Measured properties

By experiment, one obtains for K2Cr4O13 (Pc, 38 atoms per cell, 173 K, diffraction) a volume of the conventional unit cell of 597 Å³. By experiment, one obtains for Eu2CuO4 (T', I4/mmm, Z = 2, ceramic, sintered 1000 C, argon annealed 875 C) a volume of the conventional unit cell of 181 Å³. Measurements on TbInAu (P-62m, Z = 3, diffraction) yield a volume of the conventional unit cell of 202 Å³. By experiment, one obtains for Pt3Zr (DO24, P63/mmc, 16 atoms per cell) a volume of the conventional unit cell of 255 Å³. Measurements on CrMn4SiB2 (alloy, I4/mcm, Z = 4, powder XRD) yield a volume of the conventional unit cell of 328 Å³. By experiment, one obtains for ThB6 (CaB6 type, Pm-3m, 7 atoms per cell, 1485 K, high-temperature X-ray diffraction) a volume of the conventional unit cell of 71 Å³. Measurements on YbMg2 (MgZn2 type (C14), P63/mmc, 12 atoms per cell) yield a volume of the conventional unit cell of 342 Å³. Measurements on CaIn2As2 (hexagonal EuIn2P2 type, P63/mmc, 10 atoms per cell, single crystal, 200 K, single-crystal X-ray diffraction) yield a volume of the conventional unit cell of 264 Å³. Measurements on Rb2TiGe3O9 (P-3c1, 90 atoms per cell, diffraction) yield a volume of the conventional unit cell of 1300 Å³. By experiment, one obtains for Ta11Ni2Se8 (Pnnm, Z = 2, 293 K, diffraction) a volume of the conventional unit cell of 790 Å³. By experiment, one obtains for HfN (Fm-3m, Z = 4, diffraction) a volume of the conventional unit cell of 92 Å³. By experiment, one obtains for NaZr2NiF11 (C2/m, 30 atoms per cell, 293 K, diffraction) a volume of the conventional unit cell of 416 Å³. By experiment, one obtains for Pb6Bi4(SiO4)6 (apatite, P63/m, 40 atoms per cell) a volume of the conventional unit cell of 597 Å³. By experiment, one obtains for PrCd (Pm-3m, Z = 1, diffraction) a volume of the conventional unit cell of 56 Å³. By experiment, one obtains for K2Cr2AsHO10 (P31, Z = 3, 296 K, diffraction) a volume of the conventional unit cell of 750 Å³. By experiment, one obtains for YGa2 (P6/mmm, Z = 1, polycrystal, powder X-ray diffraction) a volume of the conventional unit cell of 62 Å³. Measurements on PrB6 (Pm-3m, Z = 1, polycrystal) yield a volume of the conventional unit cell of 71 Å³. Measurements on AgAlSe2 (chalcopyrite, I-42d, 16 atoms per cell, 298 K) yield a volume of the conventional unit cell of 384 Å³. By experiment, one obtains for CuH8C6SN2O4 (Pbcn, 88 atoms per cell, 293 K, diffraction) a volume of the conventional unit cell of 839 Å³. Measurements on LiGa2Ru (Fm-3m, 16 atoms per cell, diffraction) yield a volume of the conventional unit cell of 224 Å³. By experiment, one obtains for ZrB2 (P6/mmm, Z = 1, diffraction) a volume of the conventional unit cell of 31 Å³. By experiment, one obtains for Ni2GeO4 (Fd-3m, 56 atoms per cell, 295 K, synchrotron powder XRD) a volume of the conventional unit cell of 556 Å³. By experiment, one obtains for Bi2WO6 (Pca21, Z = 4, diffraction) a volume of the conventional unit cell of 488 Å³. By experiment, one obtains for NdN (NaCl type, Fm-3m, 8 atoms per cell) a volume of the conventional unit cell of 136 Å³.